DFT results

| Crystal | Space group | System | Method | Remark | Result | experiment |
|---|---|---|---|---|---|---|
| Ba2FePtN | P4/mmm | at a pressure of 4 GPa | GGA-PBEsol | doubtful: differences from other cells or methods may come from unequal k-meshes, smearings or other settings | maximum spin magnetic moment on a single atom 1.980 μB | - |
| Rb3NiO2 | P42/mnm | - | TASK | - | maximum spin magnetic moment on a single atom 0.918 μB | - |
| M′-samarium tantalate | - | - | PBEsol+U | - | maximum spin magnetic moment on a single atom 4.865 μB | - |
| NaTbSe2 | R-3m | - | PBEsol+SOC | - | maximum spin magnetic moment on a single atom 5.695 μB; largest magnitude of the atomic orbital moment μL 1.311 μB | - |
| AmOBr | - | sheet, +1.5% biaxial strain in its plane | LDA+U+SOC | - | maximum spin magnetic moment on a single atom 5.696 μB; largest magnitude of the atomic orbital moment μL 1.703 μB | - |
| MnC2N2S2 | P-1 | - | DFT-LDA | - | maximum spin magnetic moment on a single atom 4.330 μB | MnC2N2S2 (C2/m): ordered moment 4.02 μB (for Mn, 1.5 K, neutron powder diffraction) |
| Ba2RuInO6 | Fm-3m | biaxially strained by +0.5% in the (111) plane | DFT-LDA | not the ground state | maximum spin magnetic moment on a single atom 1.834 μB | - |
| Sr2LaRuO6 | P-1 | - | DFT-LDA | not the ground state | maximum spin magnetic moment on a single atom 1.911 μB | - |